First-principles data

Calculations on rhombohedral Li3AgCl4 (space group R3m) with WC yield a calculated smallest direct gap of 2.624 eV.
With SCAN+rVV10, we obtain for trigonal CdP2O6 (space group P-31m) a calculated smallest direct gap of 5.406 eV.
With B1WC, we obtain for Mg3MoP4 (space group Pmn21) (+0.5% uniaxial strain along [100]) a calculated smallest direct gap of 1.658 eV.
Calculations on rock-salt CdS (space group Fm-3m) (+2% biaxial strain in the (001) plane, other dimensions held) with r²SCAN yield a calculated smallest direct gap of 2.018 eV. Experiment gives unstrained CdS (P63mc) a band gap of 2.5 eV.